DFT results

We ran r2SCAN+rVV10 on Pr4AsSe3 (space group I4/mmm) (remark: 4f moments left out) and found that its net moment is 0.00 μB/atom.
When Zr6NiSi2 (space group P-62m) is calculated with r2SCAN, the states at the Fermi level per eV per atom of its element (Zr 4d) is 1.10, the states at the Fermi level per eV per atom of its element (Ni 3d) is 0.46 and the states at the Fermi level per eV per atom of its element (Si 3p) is 0.20.
We ran r2SCAN on intermetallic Ba3Sr6Zn (space group P-3m1) and found that its energy of formation is -0.02 eV/atom.
When C4H8N2O2Se (space group P-1) (-1.5% axial strain in the [010] direction) is calculated with r2SCAN+D3(BJ), the volume is 9.6 Å³/atom.
When intermetallic SrAu2GaSn (space group I-4m2) is calculated with PET-MAD-S 1.6 (machine-learned potential) (remark: without LO-TO splitting), the top optical phonon is 155 cm-1.
We ran r2SCAN+rVV10 on cesium iron scandium telluride (CsFeScTe3) (space group P2_1/m) and found that its energy above hull is 24 meV/atom, its cohesive energy is 3.93 eV/atom, its density is 4.96 g/cm³ and its formation energy with spin-orbit coupling is -1.019 eV/atom.
When intermetallic Mg4Sn3 (100) (space group Immm) (4.9 Å slab) is calculated with HSEsol, the density of states within about 0.2 eV of the Fermi level is 0.416 states/eV per atom.
We ran r2SCAN+rVV10 with HSE06 band edges on tetragonal Bi2O2Se(101) deposited on α-SrUO4(01-12) and found that its valence offset (film less substrate) is 2.22 eV.
When HfTa4Ru5 (space group P4/mmm) is calculated with r2SCAN, the net spin moment (with spin-orbit coupling) is 0.23 μB per formula unit.
We ran SCAN on Ca(OH)2 (space group P-3m1) and found that its elastic constant C33 is 57.3 GPa, its elastic constant C44 is 28.3 GPa and its elastic constant C66 is 43.6 GPa. Experimentally, it has a C33 of 32.6 GPa (portlandite), a C44 of 12 GPa (single crystal, Brillouin scattering) and a C66 of 31.55 GPa (portlandite).
When potassium tin arsenide (KSnAs) (space group P6_3mc) is calculated with r2SCAN+rVV10, the energy above hull is 0.0 meV/atom, the cohesive energy is 2.99 eV/atom, the density is 4.16 g/cm³ and the formation energy with spin-orbit coupling is -0.503 eV/atom.
We ran HSE06 on LaReO4(CO3) (space group P21) and found that its computed least direct gap is 4.82 eV.
We ran r2SCAN+SOC on p-type carriers in Li2Ga2GeS6 (space group Fdd2) and found that its Seebeck coefficient at 300 K (doping 1e+18 per cm³) is 541 μV/K, its Seebeck coefficient at 300 K (doping 1e+19 per cm³) is 346 μV/K, its Seebeck coefficient at 300 K (doping 1e+20 per cm³) is 173 μV/K and its Seebeck coefficient at 300 K (doping 1e+21 per cm³) is 80 μV/K.
We ran r2SCAN+U+rVV10 on Sr3Fe2O5Br2 (space group I4/mmm) (at 300 K) and found that its lattice thermal conductivity (a) is 4.0 W/(m K) and its lattice thermal conductivity (b) is 4.0 W/(m K).
When thallium zinc palladium fluoride (Tl2ZnPdF6) (space group P4/mmm) is calculated with r2SCAN, the nearest neighbours (Zn–F) is 1.97 Å, the nearest neighbours (Pd–F) is 2.12 Å and the nearest neighbours (Tl–F) is 2.94 Å.
When palladium germanide (Pd5Ge) (space group C2/m) is calculated with r2SCAN, the interband ε2 (0.5 eV) is 94, the interband ε2 (0.75 eV) is 69, the interband ε2 (1 eV) is 52, the interband ε2 (1.25 eV) is 38, the interband ε2 (1.5 eV) is 31 and the interband ε2 (2 eV) is 19.
When a-Al2O3 with a SbTi overlayer is calculated with r2SCAN with HSE06 band edges (remark: a learned potential made the glass; doubtful), the hole barrier is 4.16 eV.
We ran r2SCAN+rVV10 on amorphous zinc tin oxide (Zn0.53Sn0.47O1.47) (remark: a learned potential made the glass; this method failed its lab check; its conductivities tend to be low) and found that its Allen-Feldman thermal conductivity at 300 K is 0.819 W/(m K) and its thermal diffusivity at 300 K is 0.312 mm²/s.
When strontium bismuth iodide (Sr4BiI5) (space group C2/m) is calculated with r2SCAN+rVV10, the mean Bader charge (Sr) is 1.49 e, the mean Bader charge (Bi) is -1.95 e and the mean Bader charge (I) is -0.80 e.
We ran r2SCAN on a cerium atom occupying a silicon site in amorphous sodium-silicon-oxygen (22.2 at.% Na, 22.2 at.% Si and 55.6 at.% O) (site-averaged, E_F at VBM, μ from fcc Ce and elemental Si) (remark: the same calculation in HSE06 failed its lab check; a learned potential made the glass) and found that its formation energy (charge +1) is -0.33 eV and its formation energy (charge 0) is -0.48 eV.
When intermetallic Sr3Ru4Ga4 (100) (space group I-43m) (terminated by 2 Ga, with 2 Ru beneath) is calculated with r2SCAN, the surface energy is 1.42 J/m2.
When Rb2CaGeBr6 (space group Fm-3m) is calculated with r2SCAN+rVV10, the nearest neighbours (Ge–Br) is 2.75 Å, the nearest neighbours (Ca–Br) is 2.82 Å and the nearest neighbours (Rb–Br) is 3.93 Å.
When V substituting for Si in hexagonal WSi2 (space group P6222) (1 in 18) is calculated with r2SCAN, the lattice constant a is 4.610 Å, the lattice constant c is 6.586 Å, the mean distance from the doped site to its 10 nearest neighbours is 2.628 Å and the change in volume per atom is 0.989 %.
We ran r2SCAN+rVV10 on Ba6AsP2N (space group P21/c) and found that its distance to the next valence band is 0.00 eV.
We ran r2SCAN on CaAg2Ga5 (space group Immm) and found that its electrons per atom (filled shells, Ag 4d) is 9.7, its band centre from the Fermi level (filled shells, Ag 4d) is -5.58 eV, its electrons per atom (filled shells, Ga 4s) is 1.2, its band centre from the Fermi level (filled shells, Ga 4s) is -6.15 eV, its electrons per atom (filled shells, Ga 4p) is 2.2 and its band centre from the Fermi level (filled shells, Ga 4p) is -3.66 eV.
We ran PBEsol on intermetallic Cd2Zr2Zn (space group I4/mmm) and found that its lowest optical phonon at the zone centre (negative if imaginary) is 76.37 cm⁻¹, its resistivity from phonons at 300 K (in the basal plane) is 18.40 μΩ cm, its resistivity from phonons at 300 K (along c) is 61.00 μΩ cm, its electron-phonon coupling constant λ is 0.393 and its electrons' mean free path at 300 K is 6.812 nm.
We ran r2SCAN on tantalum vanadium phosphide (Ta2V3P2) (space group C2/m) and found that its width of hyperbolic range is 0.00 eV and its mean interband ε2 from 800 to 2500 nm is 43.
When Cs3OCl (space group Pnma) is calculated with r2SCAN+rVV10, the energy above hull is 0.0 meV/atom, the cohesive energy is 2.97 eV/atom and the density is 4.50 g/cm³.
We ran r2SCAN on Pd8Cu2Ga (space group C2/m) and found that its computed band gap is 0.00 eV.
We ran r2SCAN+rVV10 on Bi4SiTe7 (space group P-3m1) and found that its bulk modulus is 32 GPa.
When Na2UB2O7 (space group C2/c) is calculated with HSE06, the computed band gap is 4.06 eV.
When intermetallic Hf8Co3Pd (space group C222) is calculated with r2SCAN, the mean Bader basin volume (Hf) is 17.7 Å³, the mean Bader basin volume (Co) is 19.1 Å³ and the mean Bader basin volume (Pd) is 22.5 Å³.